{"formula": "Bi5 S12 Ti2", "sg": "C2/m", "xc": "r2SCAN", "lowest ω_opt(Γ) (< 0 if imaginary) [cm-1]": 27.09}
{"formula": "Cd1 F6 Rh1", "sg": "R-3", "xc": "r2SCAN", "lowest ω_opt(Γ) (< 0 if imaginary) [cm-1]": 118.3}
{"formula": "Ag1 Mn1 O2", "sg": "C2/m", "case": "+1% (100) biaxial strain", "xc": "r2SCAN", "remark": "not the ground state", "lowest ω_opt(Γ) (< 0 if imaginary) [cm-1]": 81.72}
{"formula": "ordered W0.5Mo0.5S2", "sg": "P-6m2", "case": "-3% uniaxial strain parallel to [11-20]", "xc": "rev-vdW-DF2", "lowest ω_opt(Γ) (< 0 if imaginary) [cm-1]": 28.70}
{"formula": "Al8PAs3Sb4", "sg": "R3m", "xc": "PET-MAD-S 1.6 (machine-learned potential)", "lowest ω_opt(Γ) (< 0 if imaginary) [cm-1]": 31.17, "average lattice thermal conductivity at 300 K [W/(m K)]": 22.51, "lattice contribution to the thermal conductivity normal to the c axis at 300 K [W/(m K)]": 27.13, "lattice contribution to the c-axis thermal conductivity at 300 K [W/(m K)]": 13.27, "average κL at 300 K (isotopically pure) [W/(m K)]": 22.72}
{"formula": "stannite Cu2CdSiTe4", "sg": "I-42m", "case": "-2% uniaxial strain along [100]", "xc": "r2SCAN", "lowest ω_opt(Γ) (< 0 if imaginary) [cm-1]": 43.93}
{"formula": "TaBiO5", "sg": "P4/n", "xc": "PBEsol", "lowest ω_opt(Γ) (< 0 if imaginary) [cm-1]": 29.30}
{"formula": "Li1 Na1 O4 Te1", "sg": "I-4", "case": "+2.4% uniaxial strain parallel to [110]", "xc": "PBEsol", "lowest ω_opt(Γ) (< 0 if imaginary) [cm-1]": 135.4}
{"formula": "Al1 Ru2 Si1", "sg": "Fm-3m", "case": "+1% uniaxial deformation along [110], cell otherwise fixed", "xc": "PET-OMat-S (machine-learned potential)", "lowest ω_opt(Γ) (< 0 if imaginary) [cm-1]": 178.6}
{"formula": "Hf2 O1 Zr2", "sg": "P4/mmm", "xc": "HSE06", "lowest ω_opt(Γ) (< 0 if imaginary) [cm-1]": 110.2}
{"formula": "Li1 Na2 S4 Sb1", "sg": "P-42m", "xc": "r2SCAN", "lowest ω_opt(Γ) (< 0 if imaginary) [cm-1]": 51.62, "mean electronic dielectric constant ε∞": 2.453, "n∞ (orientational average)": 1.566, "Δn (ne − no)": 0.063}
{"formula": "ordered Ca0.2Sr0.8Se0.6S0.4", "sg": "Cm", "xc": "r2SCAN", "lowest ω_opt(Γ) (< 0 if imaginary) [cm-1]": 84.61, "mean electronic dielectric constant ε∞": 4.595, "n∞ (orientational average)": 2.143}
{"formula": "C10H6O6", "sg": "C2/c", "xc": "PET-OMAD-S+D3(BJ) (machine-learned potential)", "lowest ω_opt(Γ) (< 0 if imaginary) [cm-1]": 56.67}
{"formula": "CdPb4Te5", "sg": "I4/mmm", "xc": "PBEsol", "lowest ω_opt(Γ) (< 0 if imaginary) [cm-1]": -39.12}
{"formula": "SrMgAgSn2", "sg": "I-4m2", "case": "+1.5% uniaxial strain along [001]", "xc": "r2SCAN", "lowest ω_opt(Γ) (< 0 if imaginary) [cm-1]": 43.57}
{"formula": "Mg2 Ni2 Y1", "sg": "I4/mmm", "xc": "HISS", "lowest ω_opt(Γ) (< 0 if imaginary) [cm-1]": 93.12}
{"formula": "Hf1 In1 Zn1 Zr1", "sg": "I4/mmm", "xc": "r2SCAN", "lowest ω_opt(Γ) (< 0 if imaginary) [cm-1]": 68.15}
{"formula": "CoPtF6", "sg": "R-3", "xc": "r2SCAN", "lowest ω_opt(Γ) (< 0 if imaginary) [cm-1]": 148.6}
{"formula": "Sc2NS", "sg": "P63/mmc", "xc": "PBEsol", "lowest ω_opt(Γ) (< 0 if imaginary) [cm-1]": 136.0, "ab-plane electron-phonon resistivity at 300 K [μΩ cm]": 14.86, "phonon-limited resistivity along the c axis at 300 K [μΩ cm]": 153.4, "λep": 0.298, "electron mean free path λ (300 K) [nm]": 7.261}
{"formula": "Mo2 Ta3 W3", "sg": "Immm", "xc": "PBEsol", "lowest ω_opt(Γ) (< 0 if imaginary) [cm-1]": 89.86}
{"formula": "Ca2AuCuP2", "sg": "P-6m2", "case": "-0.5% biaxial strain in the (10-10) plane", "xc": "r2SCAN", "lowest ω_opt(Γ) (< 0 if imaginary) [cm-1]": 74.46}
{"formula": "HfIrSn", "sg": "F-43m", "xc": "HSE06", "lowest ω_opt(Γ) (< 0 if imaginary) [cm-1]": 128.7}
{"formula": "Sb2 Si2 Ta1 V1", "sg": "P4mm", "xc": "PET-OMat-S (machine-learned potential)", "lowest ω_opt(Γ) (< 0 if imaginary) [cm-1]": 115.0}
{"formula": "Fe3 V1 Zr2", "sg": "R-3m", "case": "4 GPa", "xc": "r2SCAN", "remark": "doubtful", "lowest ω_opt(Γ) (< 0 if imaginary) [cm-1]": 159.8}
{"formula": "ordered AuIn0.5Ga0.5O2", "sg": "Pnnm", "xc": "PBEsol", "lowest ω_opt(Γ) (< 0 if imaginary) [cm-1]": 39.92}
{"formula": "Br2 Pb2 Te1", "sg": "R-3m", "xc": "vdW-DF3-opt2", "lowest ω_opt(Γ) (< 0 if imaginary) [cm-1]": 41.55}
{"formula": "Al2 Cu1 Ni1", "sg": "Fm-3m", "xc": "PBEsol", "lowest ω_opt(Γ) (< 0 if imaginary) [cm-1]": 142.1, "λep": 0.247, "electron mean free path λ (300 K) [nm]": 20.82}
{"formula": "Ag1 Ga1 Ge1 S3 Se1", "sg": "P1", "xc": "r2SCAN", "lowest ω_opt(Γ) (< 0 if imaginary) [cm-1]": 51.31, "mean electronic dielectric constant ε∞": 6.063, "n∞ (orientational average)": 2.462}
{"formula": "B8 BaO", "case": "+2% (10-10) biaxial strain", "xc": "r2SCAN", "lowest ω_opt(Γ) (< 0 if imaginary) [cm-1]": 73.99, "average lattice thermal conductivity at 300 K [W/(m K)]": 3.417, "lattice contribution to the thermal conductivity normal to the c axis at 300 K [W/(m K)]": 3.290, "lattice contribution to the c-axis thermal conductivity at 300 K [W/(m K)]": 3.669, "average κL at 300 K (isotopically pure) [W/(m K)]": 3.422, "observed": "unstrained BaO (Fm-3m): thermal conductivity = 3 W/(m K) (ceramic, 298 K), thermal conductivity = 3 W/(m K) (300 K, experimental value quoted from Landolt-Börnstein), thermal conductivity = 2.3 W/(m K) (300 K)"}
{"formula": "Sc1 Si2 Y1", "sg": "Amm2", "xc": "PBEsol", "lowest ω_opt(Γ) (< 0 if imaginary) [cm-1]": 171.2}
{"formula": "Rh2O3(II)-type In2O3", "case": "-1.5% uniaxial strain parallel to [010]", "xc": "PBEsol", "lowest ω_opt(Γ) (< 0 if imaginary) [cm-1]": 91.22}
{"formula": "InGa3AsP3", "sg": "R3m", "xc": "r2SCAN", "lowest ω_opt(Γ) (< 0 if imaginary) [cm-1]": 51.71}